compound & space group & case & method & remark & result & experiment \\
\hline
monoclinic V$_{2}$O$_{11}$S$_{2}$ & P2$_{1}$/c, #14 & - & r2SCAN & - & K$_{0}$ 45 GPa & - \\
tetragonal MnPt & P4/mmm, #123 & - & SevenNet-l3i5 (machine-learned potential) & doubtful: it relaxed to a cell whose proportions differ from the given one's by over 8% & atomic volume 15.2 Å³/atom & volume = 14.66 Å³/atom (diffraction) \\
Ba2SrLa3N3O3 & Cm & - & MACE-MPA-0+D3(BJ) (machine-learned potential) & - & formation energy per atom -2.12 eV atom⁻¹ & - \\
trigonal Pb$_{2}$K$_{2}$Ge$_{2}$O$_{7}$ & P$\bar{3}$, #147 & holes in the valence band & r2SCAN+SOC & - & Seebeck coefficient S at T = 300 K and doping concentration 1e+18 cm⁻³ 680 μV K⁻¹; Seebeck coefficient S at T = 300 K and doping concentration 1e+19 cm⁻³ 482 μV K⁻¹; Seebeck coefficient S at T = 300 K and doping concentration 1e+20 cm⁻³ 286 μV K⁻¹; Seebeck coefficient S at T = 300 K and doping concentration 1e+21 cm⁻³ 109 μV K⁻¹ & - \\
MgCN$_{2}$(01$\bar{1}$2) (R$\bar{3}$m) with a Fe$_{2}$B(101) (I4/mcm) overlayer & - & - & r2SCAN+rVV10 & this method failed a lab check: work of separation & work of separation per unit area 1.09 J/m² & - \\
amorphous Al73Si22Ba5 oxide & - & - & r2SCAN+rVV10 & a learned potential made the glass; this method failed its lab check; its conductivities tend to be low & κ$_{AF}$(300 K) 1.16 W/m·K; heat diffusivity at 300 K 0.536 mm²/s & - \\
rhombohedral WCa$_{2}$SrO$_{6}$ & R3, #146 & - & r2SCAN & signs depend on the cell's orientation & nonlinear optical coefficient d$_{22}$ -2.02 pm/V; nonlinear optical coefficient d$_{33}$ 1.63 pm/V; nonlinear optical coefficient d$_{11}$ -1.04 pm/V; nonlinear optical coefficient d$_{31}$ 0.57 pm/V & - \\
CaCuSn2 & Immm & - & r2SCAN & - & principal component of the electric field gradient at the copper site 1.85 ×10²¹ V/m²; (V$_{xx}$ − V$_{yy}$)/V$_{zz}$ at the Cu site 0.86; Cu quadrupolar coupling constant C$_{Q}$ (absolute value) 9.85 MHz; frequency of the uppermost Cu NQR line 5.50 MHz & - \\
rhombohedral Al$_{4}$Pt$_{2}$Sc & R$\bar{3}$m, #166 & - & r2SCAN & - & magnetic moment per atom 0.00 μB per atom & - \\
polar orthorhombic hafnia-structured ZrO$_{2}$(100)–Re(0001) interface & - & - & r2SCAN+rVV10 with HSE06 band edges & - & Schottky barrier Φ$_{n}$ 1.42 eV & - \\
rhombohedral Al$_{2}$RuSi & R$\bar{3}$m, #166 & - & r2SCAN & - & formation energy per atom -0.32 eV atom⁻¹ & - \\
tetragonal TlSb$_{4}$F$_{13}$ & I$\bar{4}$, #82 & - & r2SCAN & - & rms displacement of Tl along c at 298 K 0.163 Å; root-mean-square displacement of thallium perpendicular to the c axis at 298 K 0.222 Å; rms displacement of Sb along c at 298 K 0.149 Å; root-mean-square displacement of antimony perpendicular to the c axis at 298 K 0.141 Å; rms displacement of F along c at 298 K 0.175 Å; root-mean-square displacement of fluorine perpendicular to the c axis at 298 K 0.174 Å & - \\